[DFT-r2SCAN] Ca(NiₓCo₁₋ₓ)₂Ge₂ (x = 0.25) (No. 139), disordered solid solution: enthalpy of formation = -0.44 eV/atom
[DFT-r2SCAN] In₂RhLi (No. 225): enthalpy of formation = -0.50 eV/atom
[optB88-vdW] ZrSi₂C₃ (No. 156): enthalpy of formation = -0.14 eV/atom
[DFT-HSE06] Pb₃BeS₄ (No. 215) (remark: doubtful: it includes the strain energy of another functional's geometry): enthalpy of formation = -0.40 eV/atom
[r2SCAN+rVV10] Tl₃TeI (No. 12): enthalpy of formation = -0.52 eV/atom
[SCAN] YScS (P4/nmm) (remark: doubtful: it includes the strain energy of another functional's geometry): enthalpy of formation = -1.29 eV/atom
[DFT-r2SCAN] BiMg2O2(PO4) (Pnma): enthalpy of formation = -2.50 eV/atom
[r2SCAN+rVV10] Fr4VS4 (P42/nmc): enthalpy of formation = -1.32 eV/atom
[r2SCAN+rVV10] (BiₓAu₁₋ₓ)₂Se₃ (x = 0.861) (No. 166), disordered solid solution: enthalpy of formation = -0.33 eV/atom
[rev-vdW-DF2] Bi₄Se₃ (No. 166): enthalpy of formation = -0.27 eV/atom
[DFT-r2SCAN] Al₂LaCa (No. 38): enthalpy of formation = -0.33 eV/atom
[DFT-r2SCAN] PdSnTe (P213): enthalpy of formation = -0.42 eV/atom
[DFT-r2SCAN] rhombohedral YOF (R-3m): enthalpy of formation = -4.21 eV/atom; vs lab value: formation enthalpy = -1235 kJ/mol (powder, 298 K, oxide melt drop solution calorimetry)
[DFT-r2SCAN] GaFe₂Sc (No. 51): enthalpy of formation = -0.27 eV/atom
[DFT-r2SCAN] K₂PoO₆H₆ (No. 148): enthalpy of formation = -1.25 eV/atom
[DFT-r2SCAN] ZnMo2O7 (R-3): enthalpy of formation = -1.99 eV/atom
[AM05] CoRuLaSi₂ (No. 119) (remark: doubtful: it includes the strain energy of another functional's geometry): enthalpy of formation = -0.82 eV/atom
[DFT-r2SCAN] PaBiY₂O₈ (No. 10): enthalpy of formation = -3.04 eV/atom
[r2SCAN+rVV10] Bi2Ge2S5 (Pnma): enthalpy of formation = -0.33 eV/atom
[r2SCAN+rVV10] CaAcPS (R3m): enthalpy of formation = -2.02 eV/atom
[r2SCAN+SOC] Ti₃SiGe (No. 63): enthalpy of formation = -0.46 eV/atom
[DFT-r2SCAN] In₃Au₃Sr (No. 59): enthalpy of formation = -0.56 eV/atom
[r2SCAN+SOC] GaAgBa (No. 129): enthalpy of formation = -0.31 eV/atom
[DFT-r2SCAN] CoTa₂Ti₂ (No. 139): enthalpy of formation = -0.09 eV/atom
[DFT-r2SCAN] Zr4Mn (I4/m): enthalpy of formation = 0.07 eV/atom
[DFT-r2SCAN] Sc₃BaS₄ (No. 139), spin polarization neglected: enthalpy of formation = -1.88 eV/atom
[DFT-r2SCAN] Sc₃Ge (No. 82): enthalpy of formation = -0.56 eV/atom
[r2SCAN+rVV10] SnCs₂I₂Cl₄ (No. 139): enthalpy of formation = -1.60 eV/atom
[SevenNet-0 (machine-learned potential)] CdHfN2 (P3m1): enthalpy of formation = -0.79 eV/atom
[BEEF-vdW] Zr₂LaMg₃ (No. 123): enthalpy of formation = 0.06 eV/atom
[DFT (LDA)] RuNiCu3Al5 (P4mm) (remark: doubtful: it includes the strain energy of another functional's geometry): enthalpy of formation = -0.44 eV/atom
[DFT-r2SCAN] Al₄CuBSe₈ (No. 216): enthalpy of formation = -0.64 eV/atom